DFT results

Task: estimate the r2SCAN result for LiCaAl (space group Imma, #74).
Answer: share of sunlight that a flat surface absorbs 32 %, plasmonic quality −ε1/ε2 at 300 nm 0.53, reflectance at 300 nm 47 %, transmittance of daylight through a film 10 nm thick 40 % and contrast of the reflectance between polarisations at 300 nm 12 points

Task: estimate the r²SCAN+rVV10+SOC result for WMoN₂ (space group P3m1, #156).
Answer: volume 12 Å³ per atom

Task: estimate the r2SCAN result for fluorite-type PtSn2 (space group Fm-3m).
Answer: top edge of the filled d states -2.46 eV

Q: What does LDA give for HfSiC₂ (space group P3m1, #156)?
A: The bulk modulus is 180 GPa.

Task: estimate the PBE result for α-Al.
Answer: density of states within about 0.2 eV of the Fermi level 0.395 states/eV per atom, mean Fermi velocity 15.06 10⁵ m/s, Drude plasma energy (mean over directions) 12.47 eV and resistivity times mean free path, ρλ (mean over directions) 5.003 10⁻¹⁶ Ω m²
When it is measured, the plasma energy is 14.8 eV and the product of resistivity and mean free path is 7.6 10⁻¹⁶ Ω m² (single crystal, by Fuchs' model, residual resistivity against thickness).

Q: What does PBE give for LiTi₃N (space group Pm-3m, #221)?
A: The bulk modulus is 134 GPa.

Task: estimate the r2SCAN result for Ba₃Ti₄F₁₈ (space group P-1, #2).
Answer: theoretical least direct gap 0.61 eV

Task: estimate the AM05 result for CdZn₂S₃ (space group P3m1, #156).
Answer: volume 22 Å³ per atom

Task: estimate the PBEsol+D3(BJ) result for rock-salt RbF.
Answer: volume 21 Å³ per atom
When it is measured, the volume is 22.43 Å³/atom (diffraction).

Task: estimate the r2SCAN result for NbPt₂ (space group Immm, #71).
Answer: root-mean-square Fermi velocity 6.75 10⁵ m/s

Q: What does PBEsol give for K₂TlAsS₃ (space group P2₁3, #198)?
A: The change of the mean refractive index with pressure is 106.01 10⁻³ per GPa, the largest stress-optic coefficient is 62.04 per TPa, the largest acousto-optic figure of merit for longitudinal sound is 277.99 10⁻¹⁵ s³/kg and the largest Brillouin figure n⁷p²/ρv is 2410.3 10⁻⁹ m² s/kg.

Q: What does r2SCAN give for DyGaO₃ (space group P6₃cm, #185)?
A: The formation energy is -3.0 eV per atom.